[r2SCAN] Ba3Mn2Sc2Si2O5 (I4/mmm): K0 = 79 GPa
[HSE06] Hf₂IrPdSi₂ (P2₁/m, No. 11): calculated band gap Eg = 0.0 eV
[r²SCAN+rVV10] NaPmIn₂I₆ (R3, No. 146): first-neighbor distance r(Pm–I) = 3.07 Å, first-neighbor distance r(Na–I) = 3.12 Å, first-neighbor distance r(In–I) = 3.46 Å
[HSE06] Ba₂Ga₃Sn (Pmm2, No. 25) (remark: doubtful: it includes the strain energy of another functional's geometry): formation energy per atom = -0.6 eV per atom
[r2SCAN] spinel MgTi₂S₄ (Fd-3m, No. 227): first-neighbor distance r(Mg–S) = 2.40 Å, first-neighbor distance r(Ti–S) = 2.50 Å
[r2SCAN] amorphous Y2O3, H on O's site, mean over sites (remark: the same calculation in HSE06 failed its lab check; a learned potential made the glass): (+/0) CTL above the VBM = 3.73 eV, acceptor ionization energy (0/-) = 3.86 eV
[r2SCAN] Y₂Ir₇B₃ (P6/mmm, No. 191): interband ε2 at 0.5 eV = 56, interband ε2 at 0.75 eV = 47, interband ε2 at 1 eV = 40, interband ε2 at 1.25 eV = 34, interband ε2 at 1.5 eV = 27, interband ε2 at 2 eV = 24
[r2SCAN] BaLa₂Sc₂O₇ (P4₂/mnm, No. 136): Ba 5p orbital occupancy per atom = 5.9, band center ε_5p − E_VBM of occupied Ba states = -10.63 eV, La 5d orbital occupancy per atom = 1.2, band center ε_5d − E_VBM of occupied La states = -1.91 eV, La 4f orbital occupancy per atom = 0.2, band center ε_4f − E_VBM of occupied La states = -1.09 eV
[MS1] uranium diantimonide (USb₂) (P4/nmm, No. 129), +1.5% strain applied along the [100] axis (remark: doubtful: the cells may be in different spin or electronic states, so their differences needn't come from the stated change): cell volume per atom = 26 A^3/atom [experiment: unstrained USb2 (P4/nmm): volume = 26.59 Å³/atom (diffraction)]
[r2SCAN] Ni12Sn3Te (P4/mmm): ε1 at 633 nm = -12, imaginary permittivity ε″ at 633 nm = 19
[HSE06] Mg₂ZnTeO₆ (R3, No. 146): calculated band gap Eg = 4.2 eV
[r²SCAN+rVV10] Rb₂NpI₄Br₂ (C2/m, No. 12): μ0M = 0.095 T